Simulation summary

Crystal & Space group & System & Functional & Remark & Result & observed \\
\hline
orthorhombic CrNi2Ir & Pmm2 & - & r2SCAN & - & average spin moment ms per Cr site including the moments it induces 1.38 Bohr magnetons & - \\
MgAgAlTe3 & Cm & - & r2SCAN & - & atomic volume 31.8 Å³/atom & - \\
monoclinic ordered Sr1.5Ca1.5Sn5 & C2 & - & HSE06 & - & DOS within ~0.4 eV of EF 0.336 states/eV per atom & - \\
Hf4MnPd15 & P4/mmm & - & r2SCAN & - & hafnium 5d density of states at the Fermi energy per eV per hafnium atom 0.19; manganese 3d density of states at the Fermi energy per eV per manganese atom 0.15; palladium 4d density of states at the Fermi energy per eV per palladium atom 0.064 & - \\
monoclinic Sr2GeO4 (strontium orthogermanate) & P21/c & oxygen self-interstitial, at the defect's most favorable μ limit & r²SCAN with HSE06 band edges & - & defect formation energy of the +2 charge state for EF at the valence band edge 0.30 eV; defect formation energy of the +1 charge state for EF at the valence band edge 1.14 eV; defect formation energy of the 0 charge state for EF at the valence band edge 2.30 eV; defect formation energy of the -1 charge state for EF at the valence band edge 4.88 eV; defect formation energy of the -2 charge state for EF at the valence band edge 7.59 eV & - \\
tetragonal LaAu2ZnGa & I-4m2 & - & HSE12s & - & DOS within ~0.2 eV of EF 0.558 states/eV per atom & - \\
monoclinic Ba2Bi2O5 & P21/c & nickel substituting for bismuth, at the defect's most favorable μ limit & r²SCAN with HSE06 band edges & - & ΔHf (EF = E_VBM + Eg/2) 1.36 eV & - \\
trigonal BaMn(SO4)2 & P321 & - & r²SCAN+U & - & magnetisation μ0M 0.34 T & - \\
hexagonal Ti2RhPtSi2 & P-6m2 & - & HSE06 & - & softest optical mode frequency at q = 0 (negative if unstable) 62.87 1/cm & - \\
rhombohedral Zn3BeS4 & R3m & hydrogen interstitial defect & r²SCAN, against HSE06's band edges & - & EC − ED 2.10 eV; distance of the deepest charge transition level from the closer band edge 1.72 eV; EA − EV 1.72 eV; H⁺ interstitial formation energy at the valence band edge 0.47 eV & - \\
tetragonal La3RhTe2 & I4/mmm & - & PET-OMat-S (machine-learned potential) & - & Hill-averaged shear modulus GH 22.51 GPa; aggregate Young's modulus Y (VRH) 58.73 GPa; elastic stiffness constant C11 68.58 GPa; elastic stiffness constant C12 49.14 GPa; elastic stiffness constant C13 26.58 GPa; elastic stiffness constant C33 111.2 GPa & - \\
tetragonal LaFeAsO (lanthanum iron oxyarsenide) & P4/nmm & - & r2SCAN & - & hydrostatic pressure coefficient of the energy gap -23.5 meV/GPa; computed bandgap volume deformation potential αV 1.88 eV; computed rate of change of the minimum vertical gap with the natural logarithm of volume 2.01 eV; d ln μ/d ln V of the magnetic moment μ 0.51; bulk modulus 80.1 GPa & bulk modulus = 100 GPa (powder) \\
melt-quenched amorphous Si–H (58 at.% Si and 42 at.% H, ρ = 1.818 g/cm³) & - & - & r²SCAN with HSE06's shift & a learned potential made the glass; this method failed a lab check: refractive index & refractive index n at λ = 633 nm 3.011 & - \\
tetragonal Pt15ZnSn4 & P4/mmm & - & r2SCAN & - & platinum 5d density of states at the Fermi energy per eV per platinum atom 0.55; zinc 3d density of states at the Fermi energy per eV per zinc atom 0.003; tin 5s density of states at the Fermi energy per eV per tin atom 0.007; tin 5p density of states at the Fermi energy per eV per tin atom 0.025 & - \\
Pt4AuCu & P4/mmm & (110) surface, 5.9 Å film & AM05 & - & DOS within ~0.2 eV of EF 1.224 states/eV per atom & - \\
film of rhombohedral potassium lutetium sulfide (0001) on tetragonal neodymium oxybromide (001) & - & - & r²SCAN+rVV10 with HSE06 band edges & 4f levels left out & VBO (KLuS2 relative to NdOBr) 4.80 eV; CBO (KLuS2 relative to NdOBr) 2.58 eV & - \\